DFT results

Task: estimate the BLYP result for CrB-type NbB (space group Cmcm).
Answer: formation energy -0.6 eV/atom

Q: What does HSE06 give for Mg2Sc2Ta (space group I4/mmm) (remark: doubtful: it includes the strain energy of another functional's geometry)?
A: The formation energy is 0.0 eV/atom.

Task: estimate the r2SCAN result for ZnScInS3 (space group Cmcm).
Answer: formation energy -1.3 eV/atom

Task: estimate the r2SCAN result for DyTiGe (space group P4/nmm).
Answer: formation energy -0.8 eV/atom

Task: estimate the r²SCAN+U result for Mn2SnO6 (space group P42/mnm).
Answer: formation energy -1.8 eV/atom

Task: estimate the r2SCAN result for TaFe2Rh (space group P4/nmm).
Answer: formation energy -0.2 eV/atom

Q: What does r2SCAN give for CsGa(SO4)2 (space group P-3)?
A: The formation energy is -1.8 eV/atom.

Q: What does r²SCAN+rVV10 give for Tl3NbSe4 (space group Pmn21)?
A: The formation energy is -0.6 eV/atom.

Task: estimate the r²SCAN+rVV10 result for Hg2RuF6 (space group C2/m).
Answer: formation energy -1.7 eV/atom

Task: estimate the r²SCAN+rVV10 result for Zn3NiTe5 (space group P21).
Answer: formation energy -0.4 eV/atom

Q: What does TPSS give for HfZrCu2Sn4 (space group P4mm) (remark: doubtful: it includes the strain energy of another functional's geometry)?
A: The formation energy is -0.3 eV/atom.

Q: What does WC give for CrCoF6 (space group R-3) (remark: doubtful: it includes the strain energy of another functional's geometry)?
A: The formation energy is -2.2 eV/atom.

Task: estimate the r²SCAN+rVV10 result for Cd2Zn2TeS3 (space group C2).
Answer: formation energy -0.8 eV/atom

Experiment gives PtSn (P63/mmc) a formation enthalpy of -117 kJ/mol (at 298 K, by direct calorimetry).
Task: estimate the PBE+D3 result for hexagonal PtSn.
Answer: formation energy -0.6 eV/atom

Q: What does LDA give for Pt2CuAl (space group Fm-3m)?
A: The formation energy is -0.7 eV/atom.

Q: What does HSE06 give for TaVGe (space group I4/mmm) (remark: doubtful: it includes the strain energy of another functional's geometry)?
A: The formation energy is -0.5 eV/atom.

Task: estimate the SevenNet-l3i5+D3(BJ) (machine-learned potential) result for Gd3CuO6 (space group P-1).
Answer: formation energy -2.8 eV/atom

Task: estimate the r²SCAN+rVV10 result for FeN2Se2 (space group C2/m).
Answer: formation energy -0.1 eV/atom

Q: What does r²SCAN+rVV10 give for Cu4AuPO4 (space group P1)?
A: The formation energy is -1.1 eV/atom.

Task: estimate the r²SCAN+rVV10 result for RbAg2ThCl8 (space group P-1).
Answer: formation energy -1.7 eV/atom

Task: estimate the r²SCAN+rVV10 result for Y2SeO5 (space group Aem2) (remark: doubtful: it includes the strain energy of another functional's geometry).
Answer: formation energy -2.8 eV/atom

Q: What does LDA give for CsMnO2 (space group Fd-3m) (remark: doubtful: it includes the strain energy of another functional's geometry)?
A: The formation energy is -1.7 eV/atom.

Q: What does r2SCAN give for AlSi4Mo5 (space group P4/mmm)?
A: The formation energy is 0.0 eV/atom.

Task: estimate the r2SCAN result for Ag4AuZn10 (space group C2/m).
Answer: formation energy 0.0 eV/atom